First-principles data

Mg$_8$AgAu$_2$ (space group Immm, no. 71) / r2SCAN / volume 19.6 Å³ per atom
C9H12BrNO3S (space group P-1) / r2SCAN+rVV10 / formation energy per atom -0.21 eV atom⁻¹
AlGa$_3$TeS$_2$Se (space group Cm, no. 8) / r2SCAN+D3(BJ) (remark: doubtful: it includes the strain energy of another functional's geometry) / ΔH$_{mix}$ relative to AlGa$_3$Te$_3$Se (P3m1) and AlGa$_3$S$_3$Se (P3m1) 17.99 meV/atom
HfTi$_2$Pt$_4$Sb$_4$ (space group I$\bar{4}$2m, no. 121), mobile holes (h⁺) / r2SCAN + spin-orbit coupling (remark: The undoped crystal's own electrons and holes change the coefficient by 10 μV/K or more up to 10¹⁹ per cm³ at 900 K, and the second set's often at heavier doping and lower temperature too. Those values hang on the gap, and on giving electrons and holes the same relaxation time. HSE06 gives these bands a gap of 1.36 eV) / peak thermoelectric power factor per relaxation time at room temperature for a thermopower magnitude of 100 μV/K or more 15 ×10¹⁰ W/(m K² s)
MgPtAg$_2$ (space group P4/mmm, no. 123) / r2SCAN / imaginary part of the interband dielectric function at 0.5 eV 48 / imaginary part of the interband dielectric function at 0.75 eV 74 / imaginary part of the interband dielectric function at 1 eV 41 / imaginary part of the interband dielectric function at 1.25 eV 28 / imaginary part of the interband dielectric function at 1.5 eV 21 / imaginary part of the interband dielectric function at 2 eV 9.2
Y$_2$In$_3$SnTe$_6$ (space group C2/m, no. 12) / r2SCAN+rVV10 / Y 4d projected DOS at the Fermi level (states/eV per Y atom) 0.27 / In 5s projected DOS at the Fermi level (states/eV per In atom) 0.33 / In 5p projected DOS at the Fermi level (states/eV per In atom) 0.039 / Sn 5s projected DOS at the Fermi level (states/eV per Sn atom) 0.18 / Sn 5p projected DOS at the Fermi level (states/eV per Sn atom) 0.17 / Te 5s projected DOS at the Fermi level (states/eV per Te atom) 0.015
C8H24Ge4MnN2S10 (space group I-4) / r2SCAN+rVV10 / m$_h$* (ab plane) 9.2 mₑ
CuTaO3 (space group C2/m) / r2SCANh (remark: without LO-TO splitting) / highest-frequency Γ mode without LO–TO splitting 942 cm-1
hafnium carbodiimide (space group Pbcn, no. 60) / HSEsol / computed electronic band gap 3.73 eV
Ca$_2$La$_4$PdPt$_5$ (space group I4/mmm, no. 139) / r2SCAN+SOC / near-Fermi-level density of states (DOS, window half-width ≈ 0.4 eV) 0.493 states/eV per atom
Sr$_2$AuAs (space group Amm2, no. 38) / r2SCAN+rVV10 / principal EFG component V$_{zz}$ at the As site -10.5 ×10²¹ V/m² / asymmetry parameter η of the As EFG tensor 0.11 / modulus of the arsenic nuclear quadrupole coupling e²Qq/h 78.9 MHz / As NQR frequency ν$_{NQR}$ (highest line) 39.5 MHz
NiCu$_3$ (space group Pm$\bar{3}$m, no. 221) / r2SCAN / occupation n_3d per Ni atom 9.0 / mean energy of the filled nickel 3d states measured from the Fermi level -1.24 eV / occupation n_3d per Cu atom 9.8 / mean energy of the filled copper 3d states measured from the Fermi level -2.87 eV
ZnSc$_2$S$_4$ (space group Pnma, no. 62) / r2SCAN shifted to the HSE06 gap / refractive index in the long-wavelength limit 2.53 / optical dielectric constant 6.41 / real refractive index (589 nm) 2.73 / birefringence Δn at long wavelengths 0.008 / birefringence value (Δn) at λ = 589 nm 0.010 / direct absorption edge (α = 1 μm⁻¹) 3.08 eV
Ce3AgGeS7 (space group P63) / r2SCAN / absolute difference between majority- and minority-spin VBM energies 1.08 eV / energy of the other spin channel's band edge above the conduction band minimum 0.36 eV
Ni$_3$Rh$_2$Pt$_3$ (space group Immm, no. 71) / r2SCAN / size of the spin moment per nickel atom with spin-orbit interaction included 1.01 Bohr magnetons / size of the spin moment per rhodium atom with spin-orbit interaction included 0.90 Bohr magnetons / size of the spin moment per platinum atom with spin-orbit interaction included 0.37 Bohr magnetons / total m$_s$ (with SOC) 5.66 μB per formula unit
Zn$_2$MnV$_3$O$_8$ (space group C2/m, no. 12) / r2SCAN+U / electron effective mass m* 1.30 mₑ
cubic perovskite cesium calcium fluoride, H interstitial (H$_{i}$) / DD-RSH-CAM / charge-state transition level (+1/-1) referenced to the VBM 8.94 eV / charge-state transition level (+1/-1) under the CBM 3.96 eV
Na3La2PrTe6 (space group C2/m) / r2SCAN+rVV10 / effective mass of holes along c* 0.53 mₑ / effective hole mass parallel to b 1.6 mₑ / hole mass along the a-axis 1.6 mₑ
VSbO$_5$ (space group P2$_1$/c, no. 14) / HSE06 / computed minimum direct energy gap 2.58 eV / computed electronic band gap E$_g$ with SOC included 2.59 eV
Ti$_2$Co$_2$SnSb (space group P$\bar{4}$m2, no. 115) / r2SCAN / elastic shear modulus 55 GPa / Young's modulus E 146 GPa
ternary skutterudite Rh$_2$Ge$_3$S$_3$ / r2SCAN / m$_h$* (ab plane) 0.32 mₑ / hole effective mass along the c axis 0.29 mₑ
BaMg$_2$Ag$_3$ (space group P4/mmm, no. 123) / r2SCAN / formation energy per atom -0.13 eV atom⁻¹
titanium dioxide (space group Pnma, no. 62) / r2SCAN / occupation n_3d per Ti atom 2.0 / normalized first moment of the occupied Ti 3d projected density of states about the VBM -2.74 eV / occupation n_2p per O atom 4.9 / normalized first moment of the occupied O 2p projected density of states about the VBM -1.96 eV
K$_2$NiO$_2$ (space group I4/mmm, no. 139) / r2SCAN+U and HSE06 / maximum polar LO phonon wavenumber 898 cm-1
NdIr2B2 (space group Fddd) / r2SCAN / reflectivity at 450 nm 42 % / reflectivity at 550 nm 38 % / reflectivity at 633 nm 37 % / reflectivity at 650 nm 36 %
SrRuO3 (space group Pnma), (210) surface / r2SCAN / electron work function 4.21 eV; vs experimental value: SrRuO3 (Pnma): work function = 5.3 eV (approximate value)
Ca$_9$In$_3$N$_2$ (space group P$\bar{3}$m1, no. 164) / r2SCAN / slope of ln(magnetic moment) vs. ln(volume) -0.03 / B 38.5 GPa
silver indium sulfide (space group Pna2$_1$, no. 33) / r2SCAN + spin-orbit coupling (remark: The undoped crystal's own electrons and holes change the coefficient by 10 μV/K or more up to 10¹⁸ per cm³ at 900 K, and the second set's often at heavier doping and lower temperature too. Those values hang on the gap, and on giving electrons and holes the same relaxation time. r2SCAN usually makes a gap too narrow. HSE06 gives these bands a gap of 1.61 eV) / undoped a-axis Seebeck coefficient at 600 K -604 μV/K / undoped a-axis Seebeck coefficient at 900 K -431 μV/K / intrinsic Seebeck coefficient along the b axis at 600 K -689 μV/K / intrinsic Seebeck coefficient along the b axis at 900 K -468 μV/K / thermoelectric power of the undoped crystal parallel to the c axis at 600 K -689 μV/K / thermoelectric power of the undoped crystal parallel to the c axis at 900 K -455 μV/K
CaScB4 (space group P6/mmm) / PET-OMat-S (machine-learned potential) / polycrystalline shear modulus in the Voigt-Reuss-Hill approximation 139.5 GPa / Young's modulus E in the Hill approximation 315.9 GPa / elastic constant C$_{11}$ 374.3 GPa / elastic constant C$_{12}$ 54.93 GPa / elastic constant C$_{13}$ 29.35 GPa / elastic constant C$_{33}$ 319.6 GPa
SrGd$_2$Al$_2$O$_7$ (space group I4/mmm, no. 139) / HSE06 / optical dielectric constant 3.82 / n 1.95 / birefringence 0.005 / sub-bandgap reflectance 0.104 / electronic polarizability 15.7 Å³ per formula unit
Sc4Zr2In2ON (space group I4/mmm) / PBEsol / near-Fermi-level density of states (DOS, window half-width ≈ 0.4 eV) 0.660 states/eV per atom / polycrystalline shear modulus in the Voigt-Reuss-Hill approximation 68.84 GPa / Young's modulus E in the Hill approximation 174.0 GPa / frequency of the highest optical mode at Γ in the computed cell 542.1 cm-1 / ΔH$_{mix}$ relative to Sc$_2$ZrInO (P4/mmm) and Sc$_2$ZrInN (P4/mmm) -5.518 meV/atom / Poisson's ratio (Hill) 0.264
alpha-cesium chloride / r2SCAN+rVV10 / volume 34.1 Å³ per atom; vs experimental value: volume = 35.04 Å³/atom (diffraction)